Calculated properties

r2SCAN meta-GGA run on Ag2Mo3Te3O16 (C2) finished: volume per atom = 14.3 Å³ per atom [measured: volume 14.22 Å³/atom (293 K, diffraction)]
r2SCAN+rVV10 run on O₆SnV₂ (P4₂/mnm, no. 136) finished: formation energy = -2.41 eV per atom
r2SCAN meta-GGA run on Cu₃LaSi (Cmcm, no. 63) finished: Cu–Si nearest-neighbor distance = 2.36 angstrom, La–Si nearest-neighbor distance = 3.18 angstrom
r2SCAN+rVV10 shifted to the HSE06 gap run on Bi2O2IBr (P4mm) finished: computed absorption onset relative to the band gap = 0.68 eV, direct absorption onset at α = 10 μm⁻¹ = 3.86 eV, α_direct at λ = 589 nm = 0.00 per μm, photovoltaic efficiency limit of a 0.5 μm film from direct optical transitions = 3.7 %
r2SCAN meta-GGA run on Ge₃Y₅ (P6₃/mcm, no. 193), Ni at infinite dilution (remark: it replaces Ge) finished: ΔH_sol at saturation = 0.66 eV, solute relaxation volume = -3.2 Å³ per solute atom
r2SCAN+U+rVV10 run on AgBr₆CrK (P312, no. 149) finished: Cr–Br nearest-neighbor distance = 2.52 angstrom, Ag–Br nearest-neighbor distance = 2.73 angstrom, K–Br nearest-neighbor distance = 3.20 angstrom
DFT (PBEsol) run on As₃Ga₂In₄Sb₃ (P3m1, no. 156), +1% axial strain in the [11̄00] direction finished: lowest q = 0 optical phonon frequency ν_opt (minus sign if imaginary) = 23.75 cm⁻¹
r2SCAN meta-GGA run on Ni₃Pb₂S₂(0001) slab (R3̄m, no. 166), terminated by Pb over S finished: vacuum work function = 3.84 eV
r2SCAN+rVV10 run on C₂Li₂O₆Zn (R3̄, no. 148) finished: net spin moment = 0.00 μB/atom
vdW-DF2 run on Al₃BN₃P (Amm2, no. 38) finished: volume per atom = 11.7 Å³ per atom
r2SCAN+rVV10 run on AlCsP₂S₅Se₂ (C2, no. 5) finished: formation energy = -0.72 eV per atom
r2SCAN with spin–orbit coupling run on CoFeGaTa (F4̄3m, no. 216) finished: magnetocrystalline anisotropy K = -1.65 MJ/m³, magnetocrystalline energy = -0.27 meV per magnetic atom
r2SCAN meta-GGA run on Co₂Y₆Zn(101) slab (Immm, no. 71), terminated by half a plane of Zn over YCo finished: vertical relaxation of surface zinc (negative towards the centre of the slab) = -0.56 angstrom
r2SCAN meta-GGA run on TaZn5 (Cmmm) finished: net spin moment = 0.00 μB/atom
r2SCAN meta-GGA run on In₂Mg₇Rh₂ (Immm, no. 71) finished: elastic stiffness C44 = 27.7 GPa, elastic stiffness C55 = 40.6 GPa, elastic stiffness C66 = 46.0 GPa
r2SCAN meta-GGA run on ordered Ta₂W₀.₅Mo₂.₅ (P4/mmm, no. 123) finished: σ_abs/V for a small spherical nanoparticle in water at λ = 400–700 nm = 12 μm²/μm³, σ_abs/V for a small spherical nanoparticle in water at λ = 700–1350 nm = 4.2 μm²/μm³
r2SCAN meta-GGA run on AlFe₆Si (P4/mmm, no. 123) finished: unscreened plasma frequency = 3.86 eV, RMS Fermi velocity = 3.87 ×10⁵ m/s, interconnect figure of merit ρλ = 14.4 ×10⁻¹⁶ Ω m², ωp,min = 3.84 eV, ħω_p (max) = 3.88 eV, resistivity scaling figure of merit ρλ for the best axis = 14.1 ×10⁻¹⁶ Ω m²
r2SCAN+rVV10 run on CuGeAsTe (P21/c) finished: density = 5.83 g/cc, ΔE vs. competing phases = 52 meV per atom, cohesive energy (E_coh) = 3.47 eV per atom, total DOS at the Fermi energy = 0.15 per eV per atom
r2SCAN meta-GGA run on AsI₆Li₂Tl (R3̄, no. 148) finished: computed VBM–CBM gap = 2.12 eV
PET-OMAD-S (machine-learned potential) run on Al₈Ir (I4/mmm, no. 139), -0.75% isotropic strain within the (110) plane finished: elastic strain energy = 0.986 meV per atom, avg. in-plane stress (+ = tension) = -1.378 GPa
LAK run on LiGdF4 (I41/a) (remark: in its own antiferromagnetic order) finished: net spin moment = 0.00 μB/atom
r2SCAN+rVV10 run on GeSb₂TeY₄ (P2/m, no. 10), Sb-121 Moessbauer spectrometry finished: average isomer shift relative to InSb = 1.44 mm/s
HSE06+BSE run on BrCsF₂ (R3̄m, no. 166), -1.5% isotropic strain within the (0001) plane finished: binding energy Eb of the lowest-energy direct exciton = 3.036 eV, optical gap (lowest bright exciton) = 3.612 eV
r2SCAN+U run on BaFe₄O₇Y (P2₁, no. 4) finished: bulk modulus = 117 GPa
dielectric-dependent PBE0 run on film of a-Mg₀.₉Sr₀.₁O₀.₇₃N₀.₁₈ on GaN (remark: a learned potential made the glass) finished: computed band gap of the dielectric = 3.632 eV
r2SCAN and r2SCAN+rVV10 run on Bi₂O₄Sr (R3̄m, no. 166) finished: highest polar LO phonon frequency = 696 cm⁻¹
DFT (PBEsol) run on Al₂InN₆Sc₂Y (Cm, no. 8), shear strain of +4.5% between the [001] and [010] directions finished: lowest q = 0 optical phonon frequency ν_opt (minus sign if imaginary) = 128.6 cm⁻¹, ε∞ (isotropic average) = 8.609, polarization-averaged long-wavelength refractive index = 2.934
HSE06 hybrid DFT run on C2H6CdO6 (P21/c) finished: computed direct band gap = 6.56 eV, computed electronic band gap Eg with SOC included = 6.55 eV
r2SCAN meta-GGA run on GeSe₄Zn₂ (I4̄, no. 82) finished: Ge–Se nearest-neighbor distance = 2.38 angstrom, Zn–Se nearest-neighbor distance = 2.46 angstrom
r2SCAN+rVV10 run on Ac₂At₂Pb (R3̄m, no. 166) finished: Ac–Pb nearest-neighbor distance = 3.35 angstrom, Ac–At nearest-neighbor distance = 3.53 angstrom
r2SCAN+rVV10 run on C₇H₁₀AgN₃O₃ (P1̄, no. 2) finished: formation energy = -0.16 eV per atom
HSE06 hybrid DFT run on KSr2Ta3O10 (P4/mmm) finished: computed direct band gap = 3.91 eV, computed electronic band gap Eg with SOC included = 3.55 eV, computed spin-orbit-corrected direct band-gap energy = 3.84 eV